Computed values

formula  symmetry  system  method  remark  result  measured
CuKF5  Imma  -  r²SCAN  -  cell volume per atom 15.1 Å³ per atom  -
NbEuNa5P4  Cc  -  r²SCAN+U  -  site-averaged Eu spin moment (incl. induced contributions) 6.98 μ_B  -
SnHfS2  R-3m  -  r²SCAN  -  mean atoms-in-molecules (AIM) basin volume for Hf 12.3 Å3; mean atoms-in-molecules (AIM) basin volume for Sn 31.7 Å3; mean atoms-in-molecules (AIM) basin volume for S 25.5 Å3  -
CrLu3Nd3SbTe  P-6  double counting: fixed, bands: r2scan, kelvin: 600  r²SCAN+DMFT at 600 K with a fixed double counting  4f levels left out  DMFT magnetic-ion character of the band-edge states (lesser of the two edge values, 0 if there is no gap or a broad band defines it) 0.00 %  -
GaZnCo2Ir2Ti2  P-4m2  tungsten replacing titanium (W_Ti) (site 2 of 2), 1 in 8  GGA-PBEsol  -  DOS within ~0.4 eV of EF 0.492 states/eV per atom; spin polarization P close to the Fermi level 44.09 %; net spin magnetisation per cell 6.078 μ_B; highest spin magnetic moment among all atomic sites 0.857 μ_B  -
ramanite-(Cs) (CsB5O6(OH)4·2H2O)  -  -  r²SCAN+rVV10  -  compression modulus 26 GPa  -
SnO  Pca21  -  r²SCAN+rVV10 and r²SCAN  -  main Raman peak position 218 1/cm; area percentage of the strongest Raman peak 50; scattering efficiency of the strongest Raman line 1900 ×10⁻⁹ per cm per sr; Raman scattering efficiency dS/dΩ summed over all modes 3800 ×10⁻⁹ per cm per sr; directionally averaged high-frequency permittivity 6.18  -
IrRuLaP2  I-4m2  -  PBEsol+DMFT  -  maximum PM-phase persistent d-shell moment 0.000 μ_B; maximum instantaneous local moment of a d shell 1.442 μ_B; mass enhancement m*/m 1.028  -
IrSe2  Pnma  no spin  r²SCAN+rVV10  -  density 9.90 g/cm^3; cohesive energy 4.75 eV/atom  -
monolayer W0.5Mo0.5Se2 stacked on monolayer MgAl2Se4  -  -  r²SCAN+rVV10 with HSE06 band edges  this method failed a lab check: barrier for holes  valence band discontinuity ΔEv (positive if higher in MgAl2Se4) 0.034 eV  -
Pd2BaS4  P21/m  at 600 K  r²SCAN  -  lattice heat conductivity 1.4 W/(m·K); lattice thermal conductivity κl in the absence of isotopic disorder 1.4 W/(m·K); κph with boundary scattering for 100 nm grains 1.2 W/(m·K); lattice component of thermal diffusivity 0.78 mm²/s; CV/V 1.80 MJ/(m³ K); anharmonic phonon linewidth as a percentage of phonon frequency (weighted by heat capacity) 3.6  -
VAuBaTe3  P21/m  -  r²SCAN+rVV10  -  number of electrons in occupied 5s states per Te atom 1.8; Te 5s-band center vs. EF (occupied states) -11.08 eV; number of electrons in occupied 5p states per Te atom 4.8; Te 5p-band center vs. EF (occupied states) -2.57 eV  -
Sc2LiSbO6  R3  -  r²SCAN  -  energy spacing of the two uppermost valence bands 0.00 eV  -
BaY2O2  I4/mmm  -  r²SCAN+rVV10  -  compression modulus 36 GPa  -
TiRuGe  Pnma  neutral Ru-on-Ti antisite, 24-atom cell  HSE  -  DOS within ~0.4 eV of EF 0.347 states/eV per atom  -
Sn4Ni3(100) slab  C2/m  terminated by half a layer of Sn over Sn and Ni  r²SCAN  -  workfunction 4.55 eV  -
Cs3SbS4  Pnma  at 300 K  r²SCAN+rVV10  -  lattice thermal conductivity κL of an individual 100 nm crystallite along the a axis 0.26 W/(m·K); grain-interior phonon thermal conductivity parallel to b at 100 nm grain size 0.29 W/(m·K); κL ∥ c (within one 100 nm grain) 0.25 W/(m·K)  -
Ga6InAg2  C2/m  -  r²SCAN  -  Drude plasma energy ħΩ_p 6.69 eV; rms band velocity at the Fermi level 10.1 ×10⁵ m/s; ρ·λ 11.7 ×10⁻¹⁶ Ω m²; ħω_p,min 5.91 eV; maximum plasma frequency 7.18 eV; ρλ along the most favorable axis 10.4 ×10⁻¹⁶ Ω m²  -
AgIn2AsS2  I-4m2  C on As's site, in the growth that favours it most  r²SCAN+rVV10 with HSE06 band edges  -  formation energy (EF = Eg/2) 2.93 eV  -
CuCeSrSe4  P21/m  -  r²SCAN+rVV10  -  nearest-neighbour bond length d(Cu–Se) 2.36 angstrom; nearest-neighbour bond length d(Ce–Se) 2.88 angstrom; nearest-neighbour bond length d(Sr–Se) 3.06 angstrom  -
Ta3SnS6  P63/mcm  -  PBEsol+SOC  -  temperature coefficient of resistance (TCR) at room temperature 0.37 % per K; ρ(77 K) 8.4 μΩ-cm; 300 K resistivity of a 8 nm line along the most conductive of the three axes 58 μΩ-cm; current-weighted carrier mean free path ℓ (300 K) 6.7 nm; τ_Drude (300 K) 16 fs; electronic part of the thermal conductivity at room temperature derived from the electrical resistivity via the W–F law 13 W/(m·K)  -
AuAsO2  C2  at 600 K  r²SCAN+rVV10  -  median mean free path of heat-carrying phonons 5.1 nm; median group velocity vg of the heat carriers 1.5 km/s; median relaxation time of heat-carrying phonons 3.4 ps  -
Pd3Ir2Ti4  C2/m  -  r²SCAN  -  nearest-neighbour bond length d(Ti–Pd) 2.55 angstrom; nearest-neighbour bond length d(Ti–Ir) 2.60 angstrom  -
IrGe  P63/mmc  -  DFT-LDA  doubtful: it includes the strain energy of another functional's geometry  ΔEf -0.17 eV/atom  IrGe (Pnma): formation enthalpy -66.21 kJ/mol (direct synthesis calorimetry)